DFT results

In the lab, LiH (Fm-3m) shows a linear thermal expansion coefficient of 42.6 10⁻⁶/K (298 to 373 K), a heat capacity of 27.9 J/(mol K) (298.15 K) and a standard entropy of 20 J/(mol K) (298.15 K, evaluated compilation).
Task: estimate the PET-OMAD-S (machine-learned potential) result for B1 LiH (remark: doubtful).
Answer: mean linear expansion coefficient α at 300 K 11.30 ×10⁻⁶ K⁻¹, Grüneisen constant γ at 300 K 0.453, isobaric heat capacity C_p at T = 300 K 27.62 J/(mol K) and entropy at 298.15 K 18.784 J/(mol K)

Q: What does PBEsol give for ScNi (Pm-3m) (at 8 GPa)?
A: The mean linear expansion coefficient α at 300 K is 8.796 ×10⁻⁶ K⁻¹, the Grüneisen constant γ at 300 K is 1.445, the isobaric heat capacity C_p at T = 300 K is 48.12 J/(mol K) and the entropy at 298.15 K is 64.86 J/(mol K).